DD-r2SCANH with spin-orbit coupling predicts that RbAg3S2 (C2/m) has a theoretical E_gap of 1.45 eV.
PBEsol+DMFT predicts that Pt8Ni (I4/mmm) has a largest screened d-shell local moment in the paramagnetic phase of 0.540 Bohr magnetons, a largest instantaneous d-shell moment m_inst of 1.061 Bohr magnetons and a mass enhancement m*/m of 1.301.
r2SCAN+rVV10 gives a-In24.4Al15.6O60 (remark: a learned potential made the glass) a glass-limit thermal conductivity at room temperature from Cahill's formula of 1.0 W/(m K), a Cahill-Pohl lower limit to the thermal conductivity at high T of 1.1 W/(m K), a speed of sound (longitudinal) of 5.42 km/s and a shear wave velocity of 2.82 km/s.
r²SCAN predicts that hexagonal PuH3 (P63/mmc) has a shear modulus G of 55.6 GPa, an E of 134 GPa, a Poisson ratio of 0.21, a volumetric mass density of 10 g/cm3, a bulk modulus of 75.2 GPa and a universal anisotropy of 0.87. As measured, it has a density of 9.61 g/cm³ (PuH3 type, hexagonal, X-ray).
r2SCAN+rVV10 gives Nb3PoAt7 (P3m1) an energy above the ground-state hull of 0.0 meV/atom, a volumetric mass density of 8.46 g/cm3, a formation energy per atom including spin-orbit coupling of -0.265 eV/atom and a N(EF) including spin-orbit coupling of 0.08 per eV per atom.
r2SCAN+rVV10 with HSE06 band edges gives interstitial S in beta-GeS2 (P21/c) a (+/2+) thermodynamic transition level above the valence band edge of 0.45 eV, a (+/2+) thermodynamic transition level below the conduction band edge of 3.02 eV, a (0/+) thermodynamic transition level above the valence band edge of 0.57 eV, a (0/+) thermodynamic transition level below the conduction band edge of 2.90 eV, a (2-/0) thermodynamic transition level above the valence band edge of 3.29 eV and a (2-/0) thermodynamic transition level below the conduction band edge of 0.17 eV.
r2SCAN+rVV10 gives FrSrAs (P4/nmm) an n-type DOS effective mass of 0.20 m0, an effective conduction band density of states (300 K) of 2.3e+18 per cm³, an energy separation to the next conduction band of 0.46 eV, a mh of 1.0 m0, an effective hole mass for density of states calculations of 2.7 m0 and an effective density of states in the valence band at room temperature of 1.1e+20 per cm³.
r2SCAN+U predicts that CrVMo2O6 (R3) has an n-type DOS effective mass of 20 m0, an effective conduction band density of states (300 K) of 2.3e+21 per cm³, a separation between the lowest conduction band and the next one of the same spin of 0.87 eV, a mh of 6.5 m0, an effective hole mass for density of states calculations of 15 m0 and an effective density of states in the valence band at room temperature of 1.4e+21 per cm³.
HSE predicts that Tl4La3CeS8 (R-3m) has a theoretical E_gap of 2.54 eV.
HSE predicts that CsSm2CuSe4 (Cmcm) has a highest Γ-point phonon frequency without LO–TO splitting (HSE06) of 199 cm^-1, a HSE06 Raman efficiency of the most intense line above 50 cm⁻¹ of 213.3 10⁻⁹ per cm and steradian, a total Raman dS/dΩ (HSE06, non-LO modes with ω > 50 cm⁻¹) of 1301.6 10⁻⁹ per cm and steradian and an area of the dominant Raman line normalised to that of the whole spectrum, from the HSE06 hybrid functional of 16 %.
r2SCAN with HSE06 band edges predicts that a Ge vacancy in Ge3O4 (P42/mbc) (lattice site 8h, frac. coords 0.15 0.17 0, in the growth limit where the defect forms most readily) (remark: further charges may be stable) has an energy of defect formation with the Fermi level at the gap centre of 0.81 eV.
r2SCAN+D3(BJ) gives a neutral Se vacancy (site 3 of 4) in CdZnSSe (R3m) (pure-element reservoirs, 48-atom supercell) an energy of formation of 2.22 eV.
an optimally tuned hybrid with spin-orbit coupling predicts that La4Ti3O12 (R-3) has a theoretical E_gap of 4.81 eV. In experiments on La4Ti3O12 (R-3), the band gap is 3.9 eV (powder, diffuse reflectance).
GGA-PBEsol predicts that BaCu2BP (I4mm) has a min. optical phonon freq. at Γ (imag. as negative) of 93.04 cm^-1, a phonon resistivity ρph perpendicular to c at room temperature of 30.36 uOhm cm, a ρph(300 K) along c of 83.86 uOhm cm, an electron-phonon coupling strength λ of 0.538 and an electronic MFP λe (T = 300 K) of 4.138 nm.
r²SCAN gives V14Cr (P42/mnm) a shortest V–V distance of 2.37 Å and a V–Cr nearest-neighbor distance of 2.46 Å.
r²SCAN gives Y3O2 (P63/mmc) an enthalpy of formation of -2.50 eV/atom.